Calculated properties

crystal & symmetry & system & method & result & observed \\
\hline
NiAl2 & P-3m1 & - & PBEsol & cell volume per atom 14 Å³/atom & - \\
niobium phosphide (NbP) & I4_1md & - & PBEsol & isotropic shear modulus μ (Hill approximation) 118.1 GPa; Hill-averaged Young's modulus 296.9 GPa; single-crystal elastic constant C11 350.8 GPa; single-crystal elastic constant C12 164.7 GPa; single-crystal elastic constant C13 133.0 GPa; single-crystal elastic constant C33 288.0 GPa & C11 = 350 GPa (tetragonal non-centrosymmetric, single crystal, 77 K, ultrasound pulse-echo), C33 = 270 GPa (tetragonal non-centrosymmetric, single crystal, 77 K, ultrasound pulse-echo) \\
Mg2Cu3Si & P63/mmc & - & PBE & E_f -0.2 eV per atom & - \\
spinel zinc indium sulfide & - & same cell size and shape as CdIn2S4 & PBEsol & calculated energy band gap 0.8 eV & unstrained ZnIn2S4 (spinel, Fd-3m): band gap = 2.4 eV (80 K, photoluminescence and resonant Raman) \\